Crystal & Symmetry & Case & Functional & Volume in PBE [Å³ per atom] & Formation energy in PBE [eV per atom] & expt. \\
\hline
cubic perovskite sodium metaniobate & - & compare: structure & PBE & 12.57 & -2.479 & volume = 12.24 Å³/atom (diffraction); NaNbO3 (Pbcm): formation enthalpy = -2.7277 eV/atom (298 K) \\
tetragonal LaZn$_{2}$In$_{2}$ & #139 & compare: elements & PBE & 23.12 & -0.412 & - \\